We ran HSE06 on monoclinic CuSnSbTe₃ (P2₁/m) and found that its theoretical band-gap energy is 0.00 eV.
When PtHg (P4/mmm) is calculated with r2SCAN, the mean atomic volume is 17.6 A^3/atom. Experiment gives it a volume of 16.88 Å³/atom (diffraction).
When Ni on Bi's site in Ba2Bi2O5 (P21/c) is calculated with r²SCAN with HSE06 band edges, the (−/2−) thermodynamic transition level above the valence band edge is 2.57 eV and the (−/2−) thermodynamic transition level below the conduction band edge is 0.37 eV.
We ran r²SCAN+U on Li2FeScSi4O12 (C2) and found that its largest d_33 over all crystal orientations is 1.1 pC/N, its maximum longitudinal piezoelectric constant e_33 is 0.17 C m⁻², its max. clamped-film piezoelectric constant e31,f is 0.13 C m⁻², its piezoelectric d coefficient for hydrostatic loading is 1.1 pC/N, its minimum principal piezoelectric strain coefficient for a field along the polar axis is -0.1 pC/N and its largest shear piezoelectric strain constant is 1.67 pC/N.
We ran AMSET without the carriers' screening of phonons (r²SCAN's bands fitted to HSE06's, with spin-orbit coupling) on triclinic Ge₈Se₇S (P1̄) and found that its hole mobility at 600 K (AMSET) is 15 cm2/V·s, its AMSET power factor S²σ at optimal hole doping at 600 K is 14.4 μW/(cm K²), its thermoelectric power from AMSET for 10¹⁹ holes/cm³ at 600 K is 431 μV/K, its peak p-type ZT at 600 K with an assumed lattice thermal conductivity is 0.60, its hole drift mobility along the second-best axis at T = 600 K from AMSET is 13 cm2/V·s and its polar optical phonon scattering rate of holes in the pure crystal at 600 K is 106.3 per ps.
When Ti3Ir4In (P4/mmm) is calculated with r2SCAN, the theoretical band-gap energy is 0.00 eV.
We ran r²SCAN+rVV10 on the 2D heterostructure MgAl₂S₄/ZrSe₃ and found that its interlayer binding energy is 14.19 meV Å⁻², its interlayer spacing is 3.536 Å and its interface dipole energy is -0.033 eV.
When Y5Co2 (C2/c) is calculated with r2SCAN, the mean atomic volume is 25.4 A^3/atom.
We ran r2SCAN on rhombohedral SrAm₂(PO₄)₂ (R3̄m) and found that its occupation n_2p per O atom is 5.0 and its occupied O 2p band center relative to the valence band maximum is -6.74 eV.
We ran r2SCAN on Sr2Pb2Cu3CmO8 (P2/m) and found that its Cm spin moment magnitude (with SOC) is 6.29 μB.
We ran r2SCAN on the Mg–Zn exchange defect in monoclinic MgZn₂O₃ (Cc) (charge: 0) and found that its ΔE for site exchange of a nearby atom pair is 0.02 eV.
We ran PBEsol on trigonal ZrTi₂Pt₃Si₃ (P3m1) ((0001) biaxial strain, ε = +1%) and found that its lowest Γ-point phonon frequency excluding acoustic modes (imaginary reported as negative) is 72.92 cm⁻¹, its mean clamped-ion dielectric constant is 17.70 and its n_avg (long-wavelength limit, mean over directions) is 4.207.
When orthorhombic ScFe₆Ga₆ (Immm) is calculated with r2SCAN, the avg. Bader charge (Sc) is 1.54 e, the avg. Bader charge (Fe) is -0.09 e and the avg. Bader charge (Ga) is -0.16 e.
When tetragonal Ba₂Sr₂In₂N (I4₁/amd) is calculated with r2SCAN, the electric field gradient V_zz at N is -1.66 ×10²¹ V/m², the EFG asymmetry parameter η at the N site is 0.00, the modulus of the nitrogen nuclear quadrupole coupling e²Qq/h is 0.822 MHz and the highest zero-field quadrupole resonance frequency of the N nuclei is 0.617 MHz.
We ran r2SCAN on CuIn3P2Te2 (P-4m2) and found that its C33 is 81.77 GPa, its C44 is 36.06 GPa, its ν_VRH is 0.295, its polycrystalline P-wave velocity is 4.180 km s⁻¹, its v_t (polycrystal) is 2.254 km s⁻¹ and its Debye temperature from elastic constants is 246.9 K.
When YNbON2 (Pmc21) is calculated with r²SCAN shifted to the HSE06 gap, the refractive index at 589 nm for light polarized along a is 3.39, the refractive index at 589 nm for light polarized along b is 2.97 and the n_c(589 nm) is 3.14.
We ran PBEsol on CaCoPdGe2 (I-4m2) and found that its total magnetic moment per atom is 0.14 μ_B/atom.
We ran r²SCAN with HSE06 band edges on Li at an interstitial site in cubic tungsten dinitride (Fd3̄m) (in equilibrium with the host's decomposition products) and found that its energy of defect formation with the Fermi level at the gap centre is -0.62 eV.
When n-type carriers in triclinic TaSeO₅ (P1) is calculated with HSE06 with spin–orbit coupling, the thermopower at 600 K for a doping level of 1e+18 cm⁻³ is -656 μV/K, the thermopower at 600 K for a doping level of 1e+19 cm⁻³ is -458 μV/K, the thermopower at 600 K for a doping level of 1e+20 cm⁻³ is -266 μV/K and the thermopower at 600 K for a doping level of 1e+21 cm⁻³ is -99 μV/K.
When tetragonal MoWIrCo (P4/mmm) (1:1 superlattice) is calculated with r²SCAN+rVV10 (remark: doubtful: it includes the strain energy of another functional's geometry), the enthalpy of formation is -0.06 eV per atom.
When ZnSe/Zn0.4375Mg0.5625S0.5625Te0.4375 on ZnSe(001) is calculated with HSE06 with spin–orbit coupling, the conduction band step from ZnSe to Zn₀.₄₃₇₅Mg₀.₅₆₂₅S₀.₅₆₂₅Te₀.₄₃₇₅ is 0.491 eV, the valence band step from Zn₀.₄₃₇₅Mg₀.₅₆₂₅S₀.₅₆₂₅Te₀.₄₃₇₅ to ZnSe is -0.530 eV, the theoretical E_g(ZnSe) is 2.323 eV and the theoretical E_g(Zn₀.₄₃₇₅Mg₀.₅₆₂₅S₀.₅₆₂₅Te₀.₄₃₇₅) is 2.284 eV.
When a Ho atom occupying a Sr lattice site in tetragonal SrMg₃TiN₄ (I4₁/a) is calculated with HSE06 (remark: further charges may be stable; 4f levels left out), the (+/0) thermodynamic transition level above the valence band edge is 3.23 eV, the (+/0) thermodynamic transition level below the conduction band edge is 0.37 eV, the (0/−) thermodynamic transition level above the valence band edge is 3.37 eV and the (0/−) thermodynamic transition level below the conduction band edge is 0.22 eV.
When monoclinic SrZn₃In₉ (C2/m) is calculated with r2SCAN, the maximum ρλ over the transport axes is 15.7 ×10⁻¹⁶ Ω m².
We ran r²SCAN+U on Sc2VO5 (P1) (remark: the magnetic order is undecided) and found that its largest local moment is 1.47 μB and its magnetization is 0.13 T.